Simulation summary

Calculations on BeTe2Zn (I-42d) with hybrid DFT (HSE06) yield a computed min. direct gap of 2.84 eV, a calculated density of 5.38 g/cc and an energy relative to competing phases of 11 meV per atom.
With hybrid DFT (HSE06), we obtain for tetragonal TlInSe2 (I4/mcm) a computed min. direct gap of 1.10 eV and a computed band gap including spin-orbit coupling of 0.89 eV. As measured, it has a smallest direct gap of 1.36 eV (TlSe type, single crystal, forbidden direct transition fit, optical absorption) and a band gap of 1.12 eV (thermal gap from electrical transport).
With HSE06+D3, we obtain for MgTeO3 (R-3) a computed min. direct gap of 4.98 eV, a calculated density of 4.69 g/cc and an energy relative to competing phases of 39 meV per atom.
Calculations on TlAuS (Pnma) with hybrid DFT (HSE06) yield a computed min. direct gap of 1.54 eV.
With r²SCANh, we obtain for H6MgSr2 (Fm-3m) a computed min. direct gap of 3.06 eV and a calculated density of 3.03 g/cc.
Calculations on ordered LiSr0.5Ca0.5P (P-3m1) with hybrid DFT (HSE06) yield a computed min. direct gap of 2.23 eV.
Calculations on As2GeTe4 (R-3m) with optB86b-vdW yield a computed min. direct gap of 0.43 eV.
Calculations on Cs2Ti5O11 (C2/m) with hybrid DFT (HSE06) yield a computed min. direct gap of 4.48 eV.
With hybrid DFT (HSE06), we obtain for Cl5HgRb3 (Fm-3m) a computed min. direct gap of 4.17 eV.
Calculations on La4N2Te3 (C2/m) with hybrid DFT (HSE06) yield a computed min. direct gap of 1.91 eV.
With hybrid DFT (HSE06), we obtain for NaLi2As (P63/mmc) a computed min. direct gap of 1.54 eV.
With r²SCANh, we obtain for wurtzite MgTe a computed min. direct gap of 3.65 eV and a calculated density of 3.75 g/cc. When it is measured, the band gap is 3.49 eV (β, wurtzite, direct) and the density is 3.86 g/cm³ (hexagonal).
With hybrid DFT (HSE06), we obtain for AuCl2K3 (I4/mmm) a computed min. direct gap of 3.57 eV.
Calculations on BaHgTe2 (I4/mcm) with hybrid DFT (HSE06) yield a computed min. direct gap of 1.45 eV, a calculated density of 7.33 g/cc and an energy relative to competing phases of 67 meV per atom.
Calculations on AlHSiSr (P-3m1) with r²SCANh yield a computed min. direct gap of 1.02 eV and a calculated density of 3.09 g/cc.
Calculations on BiLiO2 (P21/m) with r²SCAN+D4 yield a computed min. direct gap of 1.53 eV.
With hybrid DFT (HSE06), we obtain for Cl4MnRb2 (I4/mmm) a computed min. direct gap of 5.59 eV.
Calculations on Cu2LaO4 (C2/c) with DFT (r2SCAN) yield a computed min. direct gap of 0.46 eV.
With hybrid DFT (HSE06), we obtain for BaO3Te (R3m) a computed min. direct gap of 2.58 eV, a calculated density of 5.46 g/cc and an energy relative to competing phases of 109 meV per atom. When BaO3Te (P21/m) is measured, the smallest direct gap is 3.8 eV (powder, diffuse reflectance).
With hybrid DFT (HSE06), we obtain for Pb2ZnWO6 (R3) a computed min. direct gap of 3.94 eV.
Calculations on AcFrS4Si (P212121) with HSEsol yield a computed min. direct gap of 4.05 eV, a calculated density of 4.91 g/cc and an energy relative to competing phases of -56 meV per atom.
Calculations on F3In2N (I-42d) with hybrid DFT (HSE06) yield a computed min. direct gap of 1.95 eV, a calculated density of 6.65 g/cc and an energy relative to competing phases of 178 meV per atom.
Calculations on LiORb (P4/nmm) with hybrid DFT (HSE06) yield a computed min. direct gap of 3.29 eV.
Calculations on CsC2N3 (P-62m) with DFT (r2SCAN) yield a computed min. direct gap of 3.39 eV.